formula	space group	case	theory	remark	result	lab value
Sc<sub>3</sub>RuGa<sub>2</sub>	P4/mmm, #123	(100) face, outermost layer a half layer of Sc, subsurface RuGa<sub>2</sub>	r2SCAN meta-GGA	-	surface energy γ 1.87 J/m²	-
MgZn<sub>3</sub>Se<sub>2</sub>Te<sub>2</sub>	P3m1, #156	Sb incorporated on the Zn sublattice (Sb<sub>Zn</sub>) (next to 1 Se and 3 Te), 1 in 12	r2SCAN+rVV10	doubtful	total spin moment per cell 0.333 μ_B; largest local spin magnetic moment μ<sub>spin</sub> 0.107 μ_B	-
Ti8CuSb2	C2/m	-	r2SCAN meta-GGA	-	E<sub>form</sub> -0.29 eV/atom	-
Ba5ZrN4F2	Amm2	-	r2SCAN shifted to the HSE06 gap	-	zero-frequency electronic refractive index 2.32; high-frequency dielectric constant 5.39; refractive index at 589 nm 2.57; optical birefringence (λ → ∞) 0.062; Δn at 589 nm 0.221; direct-transition absorption onset at α = 1 × 10⁴ cm⁻¹ 2.18 eV	-
a-Y<sub>40</sub>O<sub>60</sub>	-	C at an interstitial site (C<sub>i</sub>), mean over sites	HSE06 hybrid DFT	this method missed its lab check; a learned potential made the glass	unrelaxed charge transition level from E<sub>VBM</sub>, +1 → +2 in the +1 geometry 2.25 eV; E<sub>c</sub> − E<sub>vert</sub>(+1→+2) 2.91 eV; unrelaxed charge transition level from E<sub>VBM</sub>, 0 → +1 in the 0 geometry 1.66 eV; E<sub>c</sub> − E<sub>vert</sub>(0→+1) 3.50 eV; unrelaxed charge transition level from E<sub>VBM</sub>, 0 → -1 in the 0 geometry 4.58 eV; E<sub>c</sub> − E<sub>vert</sub>(0→-1) 0.59 eV	-
cubic double perovskite Ba<sub>2</sub>ScTaO<sub>6</sub>	-	-	an optimally tuned hybrid with spin-orbit coupling	-	computed energy band gap 5.20 eV	band gap = 4.66 eV (powder, diffuse reflectance)
Ba<sub>2</sub>MgZrS<sub>5</sub>	Cmc2<sub>1</sub>, #36	-	r2SCAN+rVV10	-	m*<sub>h</sub>,b 0.80 m0; hole eff. mass (c direction) 1.9 m0; hole mass along the a-axis 2.6 m0	-
ScMg<sub>2</sub>Au<sub>8</sub>	C2/m, #12	-	r2SCAN meta-GGA	-	real part of the dielectric constant at a wavelength of 633 nm -13; imaginary part of the dielectric constant at a wavelength of 633 nm 20	-
Fr<sub>3</sub>SiTe<sub>3</sub>	C2/m, #12	-	r2SCAN+rVV10	-	Si–Si nearest-neighbor distance 2.45 Å; minimum silicon–tellurium bond distance d<sub>min</sub> 2.53 Å; minimum francium–tellurium bond distance d<sub>min</sub> 3.75 Å	-
cubic boron arsenide	-	Si incorporated on the B sublattice (Si<sub>B</sub>)	HSE06 hybrid DFT	-	total magnetic moment in charge state +1 0 μ_B	-
Tb<sub>2</sub>Ni<sub>2</sub>Sn	Immm, #71	-	r2SCAN meta-GGA	-	abs. cross section per particle volume (small sphere in water, 400–700 nm) 18 μm²/μm³; abs. cross section per particle volume (small sphere in water, 700–1350 nm) 5.2 μm²/μm³	-
Fe2InB2	Cmmm	-	PBEsol+DMFT	-	highest long-lived on-site d-electron moment in the paramagnetic (PM) phase 0.698 μ_B; max. instantaneous d moment 1.819 μ_B; quasiparticle mass enhancement 2.071	-
I41/amd BaCu2O2(001) on F-43m BeS(110)	-	-	r2SCAN+rVV10 with HSE06 band edges	-	valence band lineup (BaCu<sub>2</sub>O<sub>2</sub> measured from BeS) 1.01 eV; conduction band lineup (BaCu<sub>2</sub>O<sub>2</sub> measured from BeS) -0.48 eV	-
2H-AgCoO2	P63/mmc	electrons	r2SCAN+U + SOC	-	S (900 K, doping 1e+18 cm⁻³) -746 μV/K; S (900 K, doping 1e+19 cm⁻³) -548 μV/K; S (900 K, doping 1e+20 cm⁻³) -351 μV/K; S (900 K, doping 1e+21 cm⁻³) -167 μV/K	-
C<sub>10</sub>H<sub>15</sub>As<sub>5</sub>Cu<sub>2</sub>FeI<sub>2</sub>	P-1, #2	-	r2SCAN+rVV10 shifted to the HSE06 gap	-	index of refraction at 589 nm along a principal axis tilted 36° from b 2.32; refractive index for 589 nm light polarised at an angle of 3° to the a-axis 2.49; n at 589 nm along the indicatrix axis 18° from the crystallographic c axis 2.61	-
O1-nickel dioxide	-	-	rVV10	doubtful: it relaxed to a cell whose proportions differ from the given one's by over 8%; without LO-TO splitting	maximum zone-center phonon frequency (no LO-TO splitting) 617 cm^-1	-
Ni<sub>5</sub>Ge<sub>3</sub>	C2/c, #15	(22-1) face, no spin	r2SCAN meta-GGA	-	surface energy γ 1.55 J/m²	-
PbAc<sub>2</sub>CoO<sub>6</sub>	P2<sub>1</sub>/c, #14	-	HSE06 hybrid DFT	-	magnitude of the largest Co magnetic moment within atomic spheres 2.62 μ_B	-
BaCaCo<sub>2</sub>F<sub>8</sub>	P-1, #2	-	r2SCAN+U	-	average on-site force constant of Ba 122 N/m; average on-site force constant of Ca 130 N/m; average on-site force constant of Co 189 N/m; average on-site force constant of F 93 N/m	-
Ag<sub>2</sub>BiTeO<sub>6</sub>	R-3, #148	-	r2SCAN meta-GGA	-	V<sub>zz</sub>(Ag) 8.44 ×10²¹ V/m²; silver electric field gradient (EFG) asymmetry parameter 0.00; V<sub>zz</sub>(Bi) -1.47 ×10²¹ V/m²; bismuth electric field gradient (EFG) asymmetry parameter 0.00; magnitude of e²qQ/h at the Bi site 15.0 MHz; highest Bi NQR frequency 2.50 MHz	-
Cd<sub>2</sub>B<sub>2</sub>O<sub>5</sub> (cadmium pyroborate)	P-1, #2	Cd vacancy (V<sub>Cd</sub>), site 2i at 0.23 0.35 0.09	r2SCAN with HSE06 band edges	further charges may be stable	ZPL position for electron capture by a center of charge -1 2.39 eV; reorganization energy for electron capture by the q = -1 defect 1.21 eV; mean phonon energy ħω for electron capture at q = -1 82 meV; lower-bound estimate of the Huang–Rhys parameter S for electron trapping in charge state -1 14.8; classical NMP barrier (e⁻ capture, initial charge state -1) 0.29 eV; luminescence band maximum for radiative capture of an electron by the defect with charge -1 1.18 eV	-
BaGa2Ge2O8	P21/c	Ga on Ge's site, site 4e at 0.06 0.08 0.74	r2SCAN with HSE06 band edges	further charges may be stable	acceptor ionization energy (0/1-) 2.12 eV; (0/1-) defect level below the bottom of the conduction band 3.20 eV	-
RbPd<sub>2</sub>Se<sub>3</sub>	R-3m, #166	-	r2SCAN+rVV10	-	effective mass of conduction electrons within the a–b plane 0.28 m0; effective mass of electrons along the crystallographic c axis 0.62 m0	-
Ti<sub>5</sub>Ta<sub>5</sub>P<sub>6</sub>	Amm2, #38	-	r2SCAN meta-GGA	-	titanium 3d density of states at the Fermi energy per eV per titanium atom 0.73; tantalum 5d density of states at the Fermi energy per eV per tantalum atom 0.88; phosphorus 3p density of states at the Fermi energy per eV per phosphorus atom 0.070	-